compound & space group & system & theory & remark & calculated bandgap [eV] & lab value \\
\hline
Hg2MnReO6 & Fm-3m, cubic & - & HSE06 hybrid DFT & not the ground state & 0.00 & - \\
NaLa(CO3)2 & Pmc2_1, orthorhombic & - & r2SCAN meta-GGA & - & 4.75 & - \\
MgGeN2 & Pmc2_1, orthorhombic & - & HSE06 hybrid DFT & - & 3.45 & MgGeN2 (Pna21): band gap 4.28 eV (film, optical transmittance) \\
Cs3Bi2F9 & R-3m & - & HSE06 hybrid DFT & - & 4.11 & - \\
MnB2O4 & C2, monoclinic & - & r2SCAN+U & - & 4.24 & - \\
Li2CaSiO4 & I-42m, tetragonal & - & HSE06 hybrid DFT & - & 7.23 & - \\
Zr2SSe3 & P-3m1 & P-3m1 order with 12% unlike pairs & DFT-LDA & doubtful: the gap is so narrow that the bands may be crossed or inverted & 0.05 & - \\
Mn2PtNi5 & P4/mmm, tetragonal & -3% [100] uniaxial strain & DFT (PBEsol) & - & 0.00 & - \\